Reported measurements

## Tm2SO2 (P-3m1, Z = 1, diffraction)
Measured results
cell volume V: 79.14 Å³

## InCu(PSe3)2 (P-31c, Z = 2)
Measured results
cell volume V: 471.7 Å³

## NdPdCd (P-62m, Z = 3, powder X-ray diffraction)
Measured results
cell volume V: 203.3 Å³

## ZrNI (R-3m, hexagonal axes, Z = 6, single crystal, single-crystal X-ray diffraction)
Measured results
cell volume V: 375.7 Å³

## Bi2O2Te (tetragonal layered, I4/mmm, 10 atoms per cell)
Measured results
cell volume V: 201.2 Å³

## NaNbO3 (U, cubic perovskite, Pm-3m, Z = 1, 1075 K, neutron powder diffraction)
Measured results
cell volume V: 61.66 Å³

## BaBPO5 (hexagonal, P3121, Z = 3)
Measured results
cell volume V: 305.9 Å³

## PbWO4 (tetragonal, I41/a, Z = 4)
Measured results
cell volume V: 357.8 Å³